DFT results

At the HSE06+SOC level, mobile holes (h⁺) in ordered Mg0.75Zn0.25S [P-43m, cubic] shows a Seebeck coefficient at 900 K (doping 1e+18 per cm³) of 811 μV/K, a Seebeck coefficient at 900 K (doping 1e+19 per cm³) of 613 μV/K, a Seebeck coefficient at 900 K (doping 1e+20 per cm³) of 416 μV/K and a Seebeck coefficient at 900 K (doping 1e+21 per cm³) of 223 μV/K.
At the r2SCAN level, the 119Sn nuclear gamma resonance (NGR) spectrum of C1 Sc1 Sn1 Y2 [P4/mmm, tetragonal] shows an isomer shift against CaSnO3 or SnO2 (Sn) of 1.65 mm/s, a quadrupole splitting (Sn) of 0.52 mm/s, a field gradient Vzz (Sn) of -6.22 ×10²¹ V/m² and a field gradient's asymmetry (Sn) of 0.00.
At the r2SCAN level, La2 Lu1 N1 Sn1 [P4/mmm, tetragonal] shows a resistivity times mean free path, ρλ (along c) of 14.60 10⁻¹⁶ Ω m².
At the r2SCAN level, Hf2Mn3Fe [R-3m] shows a sizes of spin moments (with spin-orbit coupling, Fe) of 2.23 μB.
At the r2SCAN level, Cr1 Mn1 Nb1 Ta1 [P4mm, tetragonal] shows a mean Bader charge (Ta) of 0.49 e, a mean Bader charge (Nb) of 0.56 e, a mean Bader charge (Cr) of -0.31 e and a mean Bader charge (Mn) of -0.73 e.
At the r2SCAN with HSE06 band edges level, hydrogen in an interstitial position in Cd1 Ga1 P1 S1 [R3m, rhombohedral] (in the growth that favours it most) shows a formation energy with Fermi level in mid gap of 1.44 eV.
According to r2SCAN, FeNiRhZn [F-43m] has a states at the Fermi level of 0.75 per eV per atom.
According to r2SCAN+SOC, mobile holes (h⁺) in Ba1 Cu1 Sc1 Se3 [Cmcm, orthorhombic] (remark: The undoped crystal's own electrons and holes change the coefficient by 10 μV/K or more up to 10¹⁸ per cm³ at 900 K, and the second set's often at heavier doping and lower temperature too. Those values hang on the gap, and on giving electrons and holes the same relaxation time. r2SCAN usually makes a gap too narrow. HSE06 gives these bands a gap of 1.37 eV) has a Seebeck coefficient at 600 K (doping 1e+18 per cm³) of 553 μV/K, a Seebeck coefficient at 600 K (doping 1e+19 per cm³) of 359 μV/K, a Seebeck coefficient at 600 K (doping 1e+20 per cm³) of 188 μV/K and a Seebeck coefficient at 600 K (doping 1e+21 per cm³) of 74 μV/K.
According to r2SCAN+U+rVV10, Cl3 Mo1 O1 [P-42_1m, tetragonal] (remark: the magnetic order is undecided) has a net magnetic moment of 0.00 μB per atom.
At the r2SCAN level, Mg1 Pd4 Pt4 [I4/mmm, tetragonal] shows a width of hyperbolic range of 0.00 eV and a mean interband ε2 from 800 to 2500 nm of 62.
At the B3LYP level, Ba3MgTa2O9 [P-3m1] shows a volume of 14.1 Å³ per atom. Measurements on Ba3MgTa2O9 (P-3m1) find a volume of 13.65 Å³/atom (diffraction).
At the r2SCAN level, O2 Pr2 S1 [P-3m1, trigonal] shows a rms displacement along one axis at 0 K (Pr) of 0.031 Å, a rms displacement along one axis at 0 K (O) of 0.056 Å and a rms displacement along one axis at 0 K (S) of 0.050 Å.
At the HSE06+SOC level, Hg0.25Zn0.75S0.9375Te0.0625/AlAs0.8125Sb0.1875 on GaAs(110) (remark: this method failed a lab check: barrier for electrons) shows an electron barrier from the first layer into the second of 0.483 eV.
According to r2SCAN+rVV10, Bi14 O24 S1 [Cm, monoclinic] has a volume of 16.4 Å³ per atom.
At the r2SCAN level, Ga2 S2 Se2 Zn1 [C2, monoclinic] (at 600 K) shows a lattice thermal conductivity within one 100 nm grain (a) of 2.6 W/(m K), a lattice thermal conductivity within one 100 nm grain (b) of 3.4 W/(m K) and a lattice thermal conductivity within one 100 nm grain (c) of 2.6 W/(m K).
According to HSE06, amorphous Se77Ge13Si10 (remark: a learned potential made the glass) has a calculated gap without tail states of 2.460 eV.
At the r2SCAN level, Zr3Cu4Ge4 [Immm] shows a reflectance (450 nm) of 54 %, a reflectance (550 nm) of 50 %, a reflectance (633 nm) of 49 % and a reflectance (650 nm) of 49 %.
According to r2SCAN, DyZn3 [Pnma] has a permittivity at 633 nm (ε1) of -1.4 and a permittivity at 633 nm (ε2) of 20.
According to vdW-DF, the Mg1 O1(11-20) surface [P6_3mc, hexagonal] (4.9 Å film) has a surface electron affinity of 2.45 eV. As measured, Mg1 O1 (Fm-3m) has a surface electron affinity of 1 eV.
According to r2SCAN, the (10-14) surface of YIn(BO3)2 [R-3] has a surface ionization energy of 6.68 eV.
According to PET-MAD-S 1.6 (machine-learned potential), Ni3AgAu2In6 [R-3] has a lowest optical phonon at the zone centre (negative if imaginary) of 56.83 cm⁻¹.
According to r2SCAN+U, Cu1 Fe1 O6 Te1 [P4_2nm, tetragonal] has a field gradient Vzz (Te) of -2.34 ×10²¹ V/m² and a field gradient's asymmetry (Te) of 0.53.
At the r2SCAN level, K2Mg(SO4)2·6H2O [P2_1/c, monoclinic] shows a strongest infrared line of 3298 cm-1, a strongest infrared line's intensity of 3734 km/mol, a total infrared intensity of 27708 km/mol and a highest polar longitudinal frequency of 3528 cm-1.
At the r2SCAN level, F6 Ir1 Ru1 [R-3, rhombohedral] shows a gap slope with pressure of -3.7 meV/GPa, a calculated gap slope with log volume of 0.22 eV, a calculated least direct gap slope with log volume of 0.46 eV, a log moment slope with log volume of 0.18 and a hydrostatic bulk modulus of 59.3 GPa.